DFT results

SOGGA predicts that Sr2PdPtP2 (Pc) has a volume of 20.8 Å³ per atom.
HSE06 gives tetragonal BiCeO2Y (I4mm, no. 107) a calculated band gap of 0.00 eV.
r2SCAN with HSE06 band edges gives v_Ag in tetragonal Ag2CaO4 (I41/a, no. 88) an emission width at 300 K (electron capture at charge +2) of 0.44 eV.
r2SCAN+U gives rhombohedral Al3CrO8Zn2 (R-3m, no. 166) (absolute temperature 600 K) a lattice thermal conductivity (a) of 13 W/(m K), a lattice thermal conductivity (b) of 13 W/(m K) and a lattice thermal conductivity (c) of 14 W/(m K).
r2SCAN gives monoclinic Cd2Na4O10Si3 (C2/c, no. 15) a volume of 13.2 Å³ per atom. Measurements on it find a volume of 13.24 Å³/atom (diffraction).
a Pourbaix diagram (r2SCAN, with tabulated energies of ions and oxides) predicts that triclinic Ag4Al7GaNa4O16 (P1, no. 1) (pH: 7) has a driving force to decompose in water at pH 7 and 1.23 V of 0.19 eV per atom and a share of its atoms other than O and H that dissolve or leave as gas at pH 7 and 1.23 V of 50 %.
r2SCAN gives tetragonal Al8Cr (I4/mmm, no. 139) a volume of 15.6 Å³ per atom.
r2SCAN+rVV10 predicts that hexagonal CsS4TlY2 (P-6m2, no. 187) (absolute temperature 600 K) has a cubic forces at classical thermal displacements percent of harmonic of 27, a four phonon percent of heat carrying phonons scattering of 21 and a tunnelling percent of conductivity of 9.
r2SCAN+rVV10 shifted to the HSE06 gap gives C16H10N4O8Zn2 (P21/c) an onset of direct absorption at 1 per μm of 3.41 eV, a calculated onset above band gap of 0.22 eV, an onset of direct absorption at 10 per μm of 3.71 eV, a direct absorption at 589 nm of 0.00 per μm and an efficiency of an ideal solar cell 0.5 μm thick by direct absorption of 1.9 %.
DD-r2SCANH+SOC predicts that monoclinic Cu2Ga2Se3Te (C2, no. 5) ([100]–[010] shear strain: +1.2%) has a calculated smallest direct gap of 1.137 eV.
r2SCAN predicts that orthorhombic HfRhZn2 (Pmmn, no. 59) has an elastic constant (C44) of 72.9 GPa, an elastic constant (C55) of 44.1 GPa and an elastic constant (C66) of 57.3 GPa.
r2SCAN gives a trigonal Au2Ga2ScY(11-20) slab (P-3m1, no. 164) (8.8-Å-thick slab) a surface energy of 1.54 J/m².